{"formula": "AlAs", "case": "-1.6% isotropic strain within the (110) plane", "xc": "HSE06@PBE", "theoretical smallest direct gap [eV]": 2.865, "measured": "unstrained AlAs (zincblende, F-43m): smallest direct gap = 3.03 eV (300 K, excitonic gap, photoluminescence)"}
{"formula": "rutile-type SiO2", "case": "uniaxial [110] strain of -2.4%", "xc": "HSE06@PBE", "theoretical smallest direct gap [eV]": 7.721, "measured": "unstrained SiO2 (P42/mnm): optical gap = 8.75 eV (single crystal, 290 K, optical absorption threshold)"}
{"formula": "PbTiO3", "sg": "P63/mmc", "case": "with the lattice vectors of BaTiO3", "xc": "HSE06 hybrid DFT", "theoretical smallest direct gap [eV]": 3.347}
{"formula": "ordered Ga0.5Al1.5O3", "sg": "R3", "case": "+2.4% isotropic strain within the (0001) plane", "xc": "GW (G₀W₀@PBE)", "theoretical smallest direct gap [eV]": 6.243, "measured": "Ga0.5Al1.5O3 (alloy, R-3c): band gap = 7.88 eV (film, XPS energy-loss onset)"}
{"formula": "Al2GaP2As", "sg": "I-4m2", "xc": "HSE06@PBE", "theoretical smallest direct gap [eV]": 2.454}
{"formula": "cubic CaTiO3", "sg": "Pm-3m", "xc": "HSEsol", "theoretical smallest direct gap [eV]": 3.768, "measured": "CaTiO3 (orthorhombic perovskite, Pnma): smallest direct gap = 3.5 eV (Gamma-Gamma, approximate)"}
{"formula": "LiAlS2", "sg": "P3m1", "xc": "revPBE", "theoretical smallest direct gap [eV]": 1.590}
{"formula": "w-BN", "case": "-1.6% isotropic strain within the (11-20) plane", "xc": "HSE06@PBE", "theoretical smallest direct gap [eV]": 9.921, "measured": "BN (hexagonal layered, P63/mmc): smallest direct gap = 6.36 eV (film, 300 K, photocurrent excitation spectroscopy)"}
{"formula": "wurtzite BeO", "xc": "HSEsol", "theoretical smallest direct gap [eV]": 9.422, "measured": "band gap = 10.6 eV"}
{"formula": "rock-salt CsF", "sg": "Fm-3m", "case": "-3% biaxial strain in the (001) plane", "xc": "HSE06@PBE", "theoretical smallest direct gap [eV]": 7.550}
{"formula": "Nowotny–Juza LiZnP", "xc": "AM05", "theoretical smallest direct gap [eV]": 1.655}
{"formula": "SrCAs2", "sg": "R-3m", "xc": "PBE0@PBE", "theoretical smallest direct gap [eV]": 1.924}
{"formula": "hexagonal CdSe", "case": "pressure: 1.5 GPa", "xc": "PBE0", "theoretical smallest direct gap [eV]": 2.127, "measured": "CdSe (P63mc) at ambient pressure: band gap = 1.7 eV (300 K)"}
{"formula": "tetragonal GeO2", "case": "-1.2% isotropic strain within the (001) plane", "xc": "DFT (PBEsol)", "theoretical smallest direct gap [eV]": 1.694, "measured": "unstrained GeO2 (rutile, P42/mnm): band gap = 4.68 eV (10 K, optical absorption)"}
{"formula": "GaAlO3", "sg": "R3m", "case": "+1% biaxial (0001) strain at constant perpendicular cell length", "xc": "HSE06@PBE", "theoretical smallest direct gap [eV]": 3.501, "measured": "GaAlO3 (alloy, R-3c): band gap = 6.45 eV (film, XPS energy-loss onset)"}
{"formula": "γ-Si3N4", "sg": "Fd-3m", "case": "+0.5% isotropic strain within the (001) plane", "xc": "GFN1-xTB (tight binding)", "theoretical smallest direct gap [eV]": 4.453, "measured": "unstrained Si3N4 (γ, spinel, Fd-3m): band gap = 5.05 eV (direct)"}
{"formula": "cubic Rb2Se", "xc": "HSE06@PBE", "theoretical smallest direct gap [eV]": 2.956}
{"formula": "sphalerite (ZnS)", "case": "+2% isotropic strain within the (001) plane", "xc": "GW (G₀W₀@PBE)", "theoretical smallest direct gap [eV]": 3.207, "measured": "unstrained ZnS (β, F-43m): band gap = 3.6 eV (0 K)"}
{"formula": "SrGaGeH", "sg": "P3m1", "case": "+1% isotropic strain within the (0001) plane", "xc": "PBE0@PBE", "remark": "doubtful: the step to a band edge, which was taken from another method's bands, may not hold here", "theoretical smallest direct gap [eV]": 1.548}
{"formula": "galena (PbS)", "sg": "Fm-3m", "case": "+1.5% biaxial strain in the (001) plane", "xc": "GW (G₀W₀@PBE)", "theoretical smallest direct gap [eV]": 0.811, "measured": "unstrained PbS (rocksalt, Fm-3m): smallest direct gap = 0.41 eV (300 K, direct)"}
{"formula": "BeZnS2", "sg": "P3m1", "case": "+1.5% isotropic strain within the (0001) plane", "xc": "GW (G₀W₀@PBE)", "theoretical smallest direct gap [eV]": 4.621}
{"formula": "CdIn2O4", "sg": "Imma", "xc": "MS2", "theoretical smallest direct gap [eV]": 0.275}
{"formula": "Al2AsSb", "sg": "P-4m2", "case": "at 3 GPa", "xc": "PBE0", "theoretical smallest direct gap [eV]": 1.965}
{"formula": "wurtzite ZnSe", "sg": "P63mc", "case": "at 1 GPa", "xc": "mBJ", "theoretical smallest direct gap [eV]": 2.974, "measured": "ZnSe (wurtzite, P63mc) at ambient pressure: band gap = 2.8 eV (0 K, direct)"}